Calculations on CsCl-type MgPd (Pm-3m) with r²SCAN yield an imaginary part of the interband dielectric function at 3 eV of 6.4 and an imaginary part of the interband dielectric function at 5 eV of 3.8. With r2SCAN+rVV10, we obtain for lithium erbium thulium telluride (Li4ErTm3Te8) (R-3m) a minimum lithium–tellurium bond distance d_min of 3.01 Å, a minimum thulium–tellurium bond distance d_min of 3.03 Å and a minimum erbium–tellurium bond distance d_min of 3.04 Å. Calculations on a (110)-oriented surface of SnSiSe3 (Ibam) with r2SCAN+rVV10 yield an E_surf of 0.16 J/m2. With r2SCAN+rVV10, we obtain for BiCu2Se3 (C2/m) a L* of 68, an a* of -1, a CIELAB b* (+ yellow, − blue) of -3 and a CIELAB chroma of 3. With r²SCAN, we obtain for intermetallic Zr5In12Sn3 (I4/m) an average volume per atom of 22.4 Å³ per atom. Calculations on TmNiGe3 (Cmmm) with r²SCAN yield a mean atoms-in-molecules (AIM) basin volume for Tm of 15.6 Å^3, a mean atoms-in-molecules (AIM) basin volume for Ni of 13.9 Å^3 and a mean atoms-in-molecules (AIM) basin volume for Ge of 19.2 Å^3. With MACE-MPA-0 (machine-learned potential), we obtain for Rb2LiInBr2Cl4 (P-1) a frequency of the lowest Γ-point optical mode (negative values denote imaginary frequencies) of 17.33 cm-1. With r²SCAN, we obtain for a random alloy of ZrGe0.5Si0.5O4 (I41/a) a mixing enthalpy ΔH_mix of 4.3 meV atom⁻¹, an alloy interaction parameter of 0.102 eV per shared site, a crystal density of 5.59 g cm⁻³ and a relative volume deviation from Vegard's law of 0.1 %. With r²SCAN, we obtain for calcium iron phosphide (CaFe2P2) (I4/mmm) (remark: metallic, and in good metals electrons carry most of the heat) a bulk-to-shear modulus ratio of 1.53, a vl of 5.09 km s⁻¹, a speed of sound (transverse waves) of 3.01 km s⁻¹, a vm of 3.34 km s⁻¹, a characteristic Debye temperature Θ of 394 K and a κ_min of 0.97 W m⁻¹ K⁻¹. With r2SCAN+U, we obtain for barium nickel fluoride (Ba2NiF6) (P-3m1) a formation energy per atom of -3.59 eV per atom. Calculations on La12OCl34 (Pm) (site: La5) with an estimate of Ce³⁺'s light (PBEsol ΔSCF and a learned potential's force constants, scaled to measurement) yield an estimated Eem (Ce³⁺, 5d→4f) of 3.38 eV. Calculations on intermetallic Mg2Pt4Ga3 (Cmce) with r²SCAN yield a reflectance at a wavelength of 450 nm of 54 %, a reflectance at a wavelength of 550 nm of 60 %, a reflectance at a wavelength of 633 nm of 66 % and a reflectance at a wavelength of 650 nm of 67 %. Calculations on KBe2BO3F2 (R-3c) (shear strain of +6.75% between the [11-20] and [0001] directions) with r²SCAN yield an average nearest-neighbor distance of 1.583 Å, a minimum first-shell distance around B of 1.368 Å and a longest B bond length in the first coordination shell of 1.375 Å. With r2SCAN with HSE06 band edges, we obtain for a v_O center in bismuth magnesium oxide (Bi2Mg4O9) (P-3c1) (12g site at (0.03, 0.37, 0.92)) (remark: further charges may be stable) a number of unpaired spins in charge state +2 of 0.00, a number of unpaired spins in charge state +1 of 1 and a number of unpaired spins in charge state 0 of 0.00. Calculations on Mg2Zn (I4/mcm) with r²SCAN yield a plasma energy ħω_p of 7.32 eV, a vF,rms of 10.3 ×10⁵ m/s, a ρ0λ product of 10.0 ×10⁻¹⁶ Ω m², a smallest intraband plasma frequency of 7.06 eV, a Drude plasma energy (maximum over directions) of 7.46 eV and a resistivity–mean free path product along the best axis of 9.60 ×10⁻¹⁶ Ω m². With r2SCAN+rVV10, we obtain for calcium phosphide (Ca2P) (I4/mmm) an EFG Vzz (P) of -1.65 ×10²¹ V/m² and an EFG asymmetry parameter η at the P site of 0.00. With r2SCAN+rVV10, we obtain for a (100)-oriented surface of Zr3O3N2 (Cmcm) an E_surf of 1.37 J/m2. With r²SCAN, we obtain for a (121)-oriented surface of intermetallic TiPdPb (P-4) (remark: may be polar) an E_surf of 1.39 J/m2. With rSCAN, we obtain for indium rhodium cobalt carbide (InRhCo2C) (P4/mmm) a calculated band gap Eg of 0.00 eV. Calculations on sodium mercury rhodium fluoride (NaHgRhF6) (P-31c) with r²SCAN yield an E_above_hull of 11 meV atom⁻¹, an atomisation energy per atom of 3.38 eV per atom, a crystal density of 5.87 g cm⁻³ and a formation energy per atom including spin-orbit coupling of -2.017 eV per atom. With r²SCAN, we obtain for palladium tin antimonide (Pd14SnSb) (P4/mmm) a palladium 4d density of states at the Fermi energy per eV per palladium atom of 0.75, a tin 5s density of states at the Fermi energy per eV per tin atom of 0.11, a tin 5p density of states at the Fermi energy per eV per tin atom of 0.23, an antimony 5s density of states at the Fermi energy per eV per antimony atom of 0.14 and an antimony 5p density of states at the Fermi energy per eV per antimony atom of 0.30. Calculations on Ni7Rh (Fm-3m) with r²SCAN yield an elastic modulus c11 of 311 GPa, an elastic modulus c12 of 174 GPa and an elastic modulus c44 of 143 GPa. Calculations on a v_As center in CaAs2O6 (P-31m) (defect formation energy minimized over growth conditions) with r2SCAN with HSE06 band edges yield a defect formation energy of the -3 charge state for EF at the valence band edge of 18.81 eV, a defect formation energy of the -4 charge state for EF at the valence band edge of 23.02 eV and a defect formation energy of the -5 charge state for EF at the valence band edge of 28.50 eV. With SevenNet-l3i5 (machine-learned potential), we obtain for NaLi2Ba3SbBi2 (Cm) a formation energy per atom of -0.83 eV per atom. With r²SCAN, we obtain for a (110)-oriented surface of half-Heusler TaFeSb (F-43m) (spin polarisation off) an E_surf of 2.24 J/m2. Calculations on vanadium carbide (V4C3) (Cmmm) with r²SCAN yield an avg. Im ε_inter for λ from 800 to 2500 nm of 37. Calculations on barium samarium manganese oxide (Ba5Sm8Mn4O21) (I4/m) with r2SCAN+U shifted to the HSE06 gap yield a real part of the refractive index at 589 nm with the electric field perpendicular to c of 2.07 and a refractive index along the c axis at 589 nm of 2.04. Calculations on C6H6BrCuNO4 (P21/c) with r2SCAN+rVV10 yield a formation energy per atom of -0.41 eV per atom. With r²SCAN, we obtain for Rh2AuZn3 (P4/mmm) an EFG Vzz (Rh) of 0.33 ×10²¹ V/m² and an EFG asymmetry parameter η at the Rh site of 0.00. With GGA-PBEsol, we obtain for intermetallic CuIrAl10 (Pmmm) (shear strain of +4.5% between the [010] and [001] directions) a density of states N(E) averaged over approximately EF ± 0.4 eV of 0.340 states/eV per atom, a strain energy of 2.935 meV atom⁻¹ and a shear stress σs of 1.406 GPa. Calculations on sodium aluminum boride (NaAlB14) (Imma) with r²SCAN yield an average volume per atom of 7.8 Å³ per atom. With r²SCAN, we obtain for VSn4 (Im-3m) a vanadium 3d density of states at the Fermi energy per eV per vanadium atom of 0.58, a tin 5s density of states at the Fermi energy per eV per tin atom of 0.077 and a tin 5p density of states at the Fermi energy per eV per tin atom of 0.24.